* K3Mn5Al2Ti2O18 (P1): r2SCAN+rVV10 (remark: the magnetic order is undecided) highest magnetic moment on any atom 3.13 μ_B, saturation magnetisation μ_0M_s 0.00 T, energy by which FM order is favored over the best competing order -26 meV per magnetic atom
* Li8Al8TiO18 (C2/m): r2SCAN meta-GGA net magnetization 0.0 Bohr magnetons per atom
* Ge2SeTe (R3m), sheet, 1 layer: rev-vdW-DF2 cleaving energy 0.5 J m-2
* KTb(SeO4)2 (P-3): r2SCAN meta-GGA (remark: 4f levels left out) energy above hull (E_hull) 0.0 meV per atom, crystallographic density Dx 3.94 g/cc
* BaLaI5 (P2_1/m): r2SCAN+rVV10 energy above hull (E_hull) 62 meV per atom, cohesive energy per atom 3.81 eV atom⁻¹, crystallographic density Dx 4.90 g/cc, ΔEf with SOC -1.833 eV atom⁻¹
* Na2TlAgCl6 (R3): r2SCAN+rVV10 shifted to the HSE06 gap computed optical absorption onset relative to Eg 0.20 eV, optical absorption edge at 10 μm⁻¹ (direct transitions only) 2.67 eV, direct optical absorption coefficient α at λ = 589 nm 0.45 per μm, ideal solar cell efficiency for a 0.5 μm thick absorber with direct absorption only 17.6 %
* D019 Ni3In: r2SCAN meta-GGA formation energy per atom -0.1 eV atom⁻¹; vs observed: formation enthalpy -0.122 eV per atom (at 298 K)
* RbSeO2F (P21/m), +0.8% biaxial strain in the (001) plane: r2SCAN meta-GGA average volume per atom 20 Å³ per atom
* RePt3S8 (C2/m): vdW-DF-C09 average DOS within approximately ±0.4 eV of the Fermi level 0.407 states/eV per atom, spin polarization P close to the Fermi level 2.07 %, max. atomic spin moment ms 1.128 μ_B
* Ca3Mg4 (I4/mmm): r2SCAN meta-GGA plasma frequency ωp 4.98 eV, rms electron group velocity at EF 7.42 ×10⁵ m/s, bulk resistivity × electron mean free path 15.5 ×10⁻¹⁶ Ω m², minimum plasma energy ħω_p 4.86 eV, largest principal plasma frequency 5.04 eV, ρ × λ (best axis) 14.7 ×10⁻¹⁶ Ω m²
* BaSnGeO5 (C2/c): r2SCAN meta-GGA crystallographic density Dx 5.87 g/cc
* WCo3 (P-6m2): rVV10 net magnetization 1.0 Bohr magnetons per atom
* NiZnGe (Pmmm): r2SCAN meta-GGA crystallographic density Dx 7.359 g/cc, average nearest-neighbor distance 2.420 Å, length of lattice vector a 2.701 Å, b 3.937 Å, lattice parameter c 4.173 Å, ⟨d⟩ from the Ge site to its 10 NNs 2.643 Å
* Fe13Ge2 (C2/m), (100)-oriented surface: r2SCAN meta-GGA workfunction 4.1 eV
* Pm-3m Sc3InN(100) on Fm-3m TbTe(100): r2SCAN+rVV10 interfacial work of separation 1.81 J m-2, shortest interatomic distance across the interface 2.57 Å, Φ(Sc3InN) − Φ(TbTe) -0.00253 eV
* Sc3TiN4 (Cmmm): r2SCAN meta-GGA B0 234 GPa
* RbGdW2O8 (C2/c), at T = 600 K: r2SCAN meta-GGA heat-carrier mean free path (median) 6.9 nm, κ-weighted median phonon speed 2.2 km s⁻¹, median lifetime of heat-carrying phonons 3.3 ps
* LiMoO2(AsO4) (Pna2_1): r2SCAN meta-GGA energy spacing of the two uppermost valence bands 0.00 eV
* AgNbO3/K0.5Na0.5SbO3 on K0.5Na0.5SbO3(001): a dielectric-dependent hybrid with spin–orbit coupling (remark: this method failed a lab check: barrier for electrons) CBO (K0.5Na0.5SbO3 relative to AgNbO3) -1.045 eV
* CsFeUN3 (P2_1/m): r2SCAN meta-GGA formation energy per atom -0.8 eV atom⁻¹
* Hf6PtSn2 (P-62m): r2SCAN meta-GGA mean Bader basin volume V_Bader of Hf 17.8 Å3, mean Bader basin volume V_Bader of Pt 27.1 Å3, mean Bader basin volume V_Bader of Sn 28.7 Å3
* Ag2CrO2(PO4) (C2/m): r2SCAN+U principal EFG component Vzz at the Ag site -10.9 ×10²¹ V/m², (Vxx − Vyy)/Vzz at the Ag site 0.50, principal EFG component Vzz at the Cr site -4.07 ×10²¹ V/m², (Vxx − Vyy)/Vzz at the Cr site 0.76, Cr quadrupolar coupling magnitude 14.8 MHz, highest ν_NQR(Cr) 8.07 MHz
* Mn3PdO8 (R-3m): r2SCAN+U+rVV10 minimum manganese–oxygen bond distance d_min 1.91 Å, minimum palladium–oxygen bond distance d_min 1.99 Å
* ZrNiAl-type ErPdAl: r2SCAN meta-GGA temperature coefficient of resistivity at 300 K 0.35 % per K, specific electrical resistance at 77 K 5.8 micro-ohm cm, resistivity of a 8 nm nanowire along the most favorable of the three axes at 300 K 23 micro-ohm cm, current-weighted carrier mean free path ℓ (300 K) 4.6 nm, Drude momentum relaxation time at 300 K 7.9 fs, κe (Wiedemann–Franz, 300 K) 24 W/mK